DFT results

Formula; Symmetry; Case; Theory; Remark; Maximum zone-center phonon frequency (no LO-TO splitting) [cm-1]; measured
TaMo3; P4/mmm, tetragonal; -; GGA-PBEsol; without LO-TO splitting; 256; -
GaAlSb2; P-4m2, tetragonal; under 2 GPa; PET-OMAD-S+D3(BJ) (machine-learned potential); without LO-TO splitting; 349; -
InGaPSb; Pmm2, orthorhombic; -; PET-MAD-S 1.6 (machine-learned potential); without LO-TO splitting; 303; -
GaSb; F-43m; on the lattice of GaBi; GGA-PBE; without LO-TO splitting; 178; GaSb (F-43m): highest zone-centre phonon 226 cm⁻¹ (by Raman scattering, on a bulk sample)
zinc-blende gallium monoarsenide; -; under 1 GPa; GGA-PBEsol; without LO-TO splitting; 268; GaAs (F-43m) at ambient pressure: highest zone-centre phonon 269.1 cm⁻¹ (polycrystal, 295 K, micro-Raman)
CuPt-ordered In2PAs; -; -; GFN1-xTB (tight binding); without LO-TO splitting; 327; -
SrMg2As2; P-3m1, trigonal; -; r2SCAN+rVV10; without LO-TO splitting; 276; -
CuAl(SO4)2; C2/m; -; r²SCAN; without LO-TO splitting; 1267; -
HfMoC; P3m1, trigonal; -; PET-OMat-S (machine-learned potential); without LO-TO splitting; 615; -
epsilon-iron monosilicide; -; -; GGA-PBEsol; without LO-TO splitting; 482; highest zone-centre phonon 454 cm⁻¹ (cubic B20, single crystal, 4 K, far-infrared reflectivity)
In4P3As; I-42m; -; GFN1-xTB (tight binding); without LO-TO splitting; 342; -
barium lithium fluoride; Pm-3m, cubic; +2% uniaxial deformation along [001]; GGA-PBEsol; without LO-TO splitting; 408; -
RbScO2; P63/mmc; -; HSE; without LO-TO splitting; 611; -
TaNbAl2; Fm-3m; on the lattice of TaNbMo2; GGA-PBEsol; without LO-TO splitting; 302; -
fluorite CdF2; Fm-3m; at 9 GPa; GGA-PBEsol; without LO-TO splitting; 345; CdF2 (Fm-3m) at ambient pressure: highest zone-centre phonon 315 cm⁻¹ (300 K, Raman scattering)
MgZnSe2; R3m, rhombohedral; -; GGA-PBEsol; without LO-TO splitting; 293; -
Nb3Ru2Al; P4/mmm, tetragonal; -; GGA-PBEsol; without LO-TO splitting; 302; -
cubic boron antimonide; -; -; LDA; without LO-TO splitting; 603; -
CuY; Pm-3m; -; r²SCAN; without LO-TO splitting; 145; -
potassium pentavanadate; P31m, trigonal; -; r²SCAN; without LO-TO splitting; 1012; -
HfAu2Al; Fm-3m, cubic; -; PET-OMAD-S (machine-learned potential); without LO-TO splitting; 201; -
CaAl2Te4; I-4, tetragonal; -; r2SCAN+rVV10; without LO-TO splitting; 341; -
Na2HgO2; I4/mmm; -; r²SCAN; without LO-TO splitting; 617; -
caesium tungstate; P-3m1, trigonal; -; r²SCAN; without LO-TO splitting; 946; -
NiHfSe2; P3m1, trigonal; -; r²SCAN; without LO-TO splitting; 242; -
half-Heusler LuPdSb; F-43m; -; GGA-PBEsol; without LO-TO splitting; 161; -
L12 Pt3Ag; Pm-3m; -; GGA-PBEsol; without LO-TO splitting; 205; -
baria; P63/mmc, hexagonal; -; r²SCAN; without LO-TO splitting; 421; BaO (Fm-3m): highest zone-centre phonon 146 cm⁻¹ (infrared TO mode)
rock-salt sodium fluoride; Fm-3m, cubic; -; GGA-PBEsol; without LO-TO splitting; 248; highest zone-centre phonon 250.5 cm⁻¹
α-titanium; P63/mmc, hexagonal; under 3 GPa; MEAM (force field); without LO-TO splitting; 269; -
titanium(II) chloride; Fm-3m, cubic; -; PET-OMat-S (machine-learned potential); without LO-TO splitting; 248; -
CdHgTe2; P3m1, trigonal; under biaxial strain of +1% in the (0001) plane; PET-OMat-S+D3(BJ) (machine-learned potential); without LO-TO splitting; 142; -